DFT results

| compound | space group | system | functional | remark | result | expt. |
|---|---|---|---|---|---|---|
| CuAl2-type NiTa$_{2}$ | - | - | DFT-r2SCAN | - | hyperbolic bandwidth 0.00 eV; average interband ε₂ between 800 and 2500 nm 49 | - |
| AlNbO$_{4}$ (aluminium niobate) | #216 | 4 GPa | HSE06+BSE | doubtful: the reference from which the result counts may be unsound | binding energy of the lowest Q = 0 exciton 2.801 eV | - |
| AlNiPt$_{2}$Co$_{2}$ | - | (110)-cut slab, film thickness ~8 Å | DFT-r2SCAN | - | net spin moment 0.8 μB/atom | - |
| Fe$_{5}$P$_{6}$TeO$_{24}$ | #1 | - | r2SCAN+U | - | spacing between the uppermost valence band and the next one of like spin 0.35 eV; magnitude of the VBM offset between spin channels 0.34 eV | - |
| GaGeS | #166 | absolute temperature 600 K | r2SCAN+rVV10 | - | median group velocity of heat-carrying phonons along the direction of highest thermal conductivity 2.0 km s⁻¹; median lifetime of heat-carrying phonons along the direction of highest thermal conductivity 12 ps | - |
| VSe (vanadium monoselenide) | #194 | - | DFT-r2SCAN | not the ground state | lowest zone-center optical phonon frequency (negative if imaginary) 149.6 cm^-1 | - |
| Ni$_{4}$CaSb$_{2}$ | #140 | - | DFT-r2SCAN | - | density 7.60 g/cm3; energy relative to competing phases 15 meV per atom; energy of cohesion 4.06 eV per atom; DOS at the Fermi level 0.57 per eV per atom | - |
| Zn(IO3)2 | P21 | holes | r2SCAN + spin-orbit coupling | - | Seebeck coefficient at 600 K and a carrier concentration of 1e+18 cm⁻³ 790 μV K⁻¹; Seebeck coefficient at 600 K and a carrier concentration of 1e+19 cm⁻³ 591 μV K⁻¹; Seebeck coefficient at 600 K and a carrier concentration of 1e+20 cm⁻³ 393 μV K⁻¹; Seebeck coefficient at 600 K and a carrier concentration of 1e+21 cm⁻³ 197 μV K⁻¹ | - |
| TiMnN$_{2}$ | #156 | - | DFT-r2SCAN | - | net magnetization after relaxing the spin orientations 0.00 T; net magnetic moment per magnetic atom with unconstrained spin directions 0.00 μ_B | - |
| InCa$_{2}$ | #62 | - | DFT-r2SCAN | - | ρ(300 K) 110 μΩ cm | - |
| Cu$_{3}$Sb$_{0.875}$As$_{0.125}$S$_{4}$ | #121 | random substitutional alloy | DFT-r2SCAN | The semilocal gap was 0.15 eV narrower at other k-points than at the end members' valleys, so the gap is too wide by about that | ⟨d$_{NN}$(Sb–S)⟩ 2.44 Å; ⟨d$_{NN}$(As–S)⟩ 2.29 Å | - |
| Ag2GaAl3 | P21/m | - | DFT-r2SCAN | - | n(Al 3p) per atom summed over filled states 2.2; Al 3p-band center vs. E$_{F}$ (occupied states) -3.93 eV | - |
| SnAu$_{2}$K$_{2}$S$_{4}$ | #2 | - | HSE06+D3 | - | heat of formation -0.8 eV per atom | - |
| SnY$_{2}$Rb$_{2}$O$_{6}$ | #12 | - | DFT-r2SCAN | - | b-axis electron effective mass 0.44 m0; effective electron mass along a* 0.45 m0; m$_{e}$*[001] 0.59 m0 | - |
| orthorhombic ruthenium diboride | - | - | DFT-r2SCAN | - | ω$_{p}$ 3.6 eV; rms Fermi velocity √⟨v_F²⟩ 0.50 ×10⁶ m/s; N(E$_{F}$) for both spins 0.18 per eV per atom; electron-phonon coupling strength 0.39; transport electron-phonon coupling constant 0.41; phonon energy at which the cumulative transport electron-phonon coupling reaches half its total 24 meV | electron–phonon coupling constant = 0.45 (polycrystal, by McMillan's formula, McMillan formula) |
| HfB$_{2}$ (hafnium diboride) | #164 | aluminum substituting for boron (AlB), 1 out of 36 | r2SCAN+D3(BJ)-ATM | - | substitution energy E$_{sub}$ 3.8 eV | - |